r²SCAN predicts that TiMoAl₂ (No. 123) has an energy above hull of 49 meV/atom, a cohesive energy of 4.72 eV/atom, a states at Fermi level of 0.56 per eV per atom, an unenhanced Sommerfeld coefficient of 5.24 mJ/(mol K²) and a density of 5.34 g/cm³.
r²SCAN predicts that LiRaYS₃ (No. 63) has a vibrational entropy (50 K) of 22.8 J/(mol K), a vibrational entropy (100 K) of 63.6 J/(mol K), a vibrational entropy (200 K) of 135.0 J/(mol K), a vibrational entropy (298 K) of 186.6 J/(mol K), a vibrational entropy (600 K) of 286.2 J/(mol K) and a vibrational entropy (1000 K) of 361.2 J/(mol K).
r²SCAN gives Ba₂SrSn₂ (No. 127) an energy above hull of 93 meV/atom, a cohesive energy of 3.20 eV/atom, a states at Fermi level of 0.84 per eV per atom, an unenhanced Sommerfeld coefficient of 9.85 mJ/(mol K²), a density of 4.80 g/cm³ and a formation energy with spin-orbit coupling of -0.725 eV/atom.
r²SCAN gives Ba5NiAu (C2/c) an energy above hull of 105 meV/atom, a cohesive energy of 2.76 eV/atom, a states at Fermi level of 0.58 per eV per atom, an unenhanced Sommerfeld coefficient of 9.66 mJ/(mol K²), a density of 4.60 g/cm³ and a formation energy with spin-orbit coupling of -0.146 eV/atom.
r²SCAN gives KFeCrS₃ (No. 11) an energy above hull of 12 meV/atom, a cohesive energy of 4.03 eV/atom, a states at Fermi level of 0.14 per eV per atom, an unenhanced Sommerfeld coefficient of 2.04 mJ/(mol K²) and a density of 3.23 g/cm³.
r²SCAN+U gives EuNpO₄ (No. 166) an energy above hull of 0.0 meV/atom, a states at Fermi level of 0.21 per eV per atom, an unenhanced Sommerfeld coefficient of 3.00 mJ/(mol K²), a density of 9.56 g/cm³ and a states at Fermi level with spin-orbit coupling of 0.26 per eV per atom.
r²SCAN gives V₁₂CoSi₃ (No. 47) an energy above hull of 6 meV/atom, a cohesive energy of 5.09 eV/atom, a states at Fermi level of 0.92 per eV per atom, an unenhanced Sommerfeld coefficient of 34.7 mJ/(mol K²) and a density of 6.20 g/cm³.
r²SCAN+rVV10 gives La₂Sb₅ (No. 11) an energy above hull of 0.0 meV/atom, a cohesive energy of 4.10 eV/atom, a states at Fermi level of 0.03 per eV per atom, an unenhanced Sommerfeld coefficient of 0.49 mJ/(mol K²), a density of 6.56 g/cm³ and a formation energy with spin-orbit coupling of -0.898 eV/atom.
r²SCAN gives MgGaAl₁₄ (No. 38) an energy above hull of 70 meV/atom, a cohesive energy of 3.38 eV/atom, a states at Fermi level of 0.37 per eV per atom, an unenhanced Sommerfeld coefficient of 14.1 mJ/(mol K²) and a density of 2.99 g/cm³.
r²SCAN predicts that ZnIn₂Sn (No. 123) has an energy above hull of 141 meV/atom, a cohesive energy of 2.25 eV/atom, a states at Fermi level of 0.45 per eV per atom, an unenhanced Sommerfeld coefficient of 4.20 mJ/(mol K²), a density of 7.28 g/cm³ and a formation energy with spin-orbit coupling of 0.134 eV/atom.
r²SCAN+rVV10 predicts that C₄H₄O₄N₂ (No. 14) has an isochoric heat capacity (50 K) of 45 J/(mol K), an isochoric heat capacity (100 K) of 78 J/(mol K), an isochoric heat capacity (200 K) of 119 J/(mol K), an isochoric heat capacity (298 K) of 153 J/(mol K), an isochoric heat capacity (600 K) of 234 J/(mol K) and an isochoric heat capacity (1000 K) of 286 J/(mol K).
PET-MAD, harmonic, at constant volume, on a structure that the potential relaxed and DFT didn't predicts that CuGa₂Si₂ (No. 164) has a harmonic heat capacity at 298 K by a learned potential of 111.5 J/(mol K).
r²SCAN predicts that MgPdPt2O6 (Cmmm) has an isochoric heat capacity (50 K) of 21 J/(mol K), an isochoric heat capacity (100 K) of 65 J/(mol K), an isochoric heat capacity (200 K) of 135 J/(mol K), an isochoric heat capacity (298 K) of 179 J/(mol K), an isochoric heat capacity (600 K) of 227 J/(mol K) and an isochoric heat capacity (1000 K) of 241 J/(mol K).
r²SCAN predicts that LaZnAlGe₂ (No. 156) has an energy above hull of 0.0 meV/atom, a cohesive energy of 3.91 eV/atom, a states at Fermi level of 0.10 per eV per atom, an unenhanced Sommerfeld coefficient of 1.20 mJ/(mol K²) and a density of 5.61 g/cm³.
In the lab, Cr2B (Fddd) shows a Sommerfeld coefficient of 11.1 mJ/(mol K²) (from 2 to 10 K, from the heat capacity, on a polycrystal) and a density of 6.53 g/cm³ (orthorhombic, calculated from the unit cell). r²SCAN gives orthorhombic Cr₂B an energy above hull of 58 meV/atom, a cohesive energy of 4.61 eV/atom, a states at Fermi level of 0.45 per eV per atom, an unenhanced Sommerfeld coefficient of 3.18 mJ/(mol K²) and a density of 6.74 g/cm³.
PBEsol+DMFT predicts that CsCoS₂ (No. 71) (biaxially strained by -2.25% in the (100) plane, cell otherwise fixed) has an electronic heat capacity coefficient γ of 19.092 mJ/(mol K²).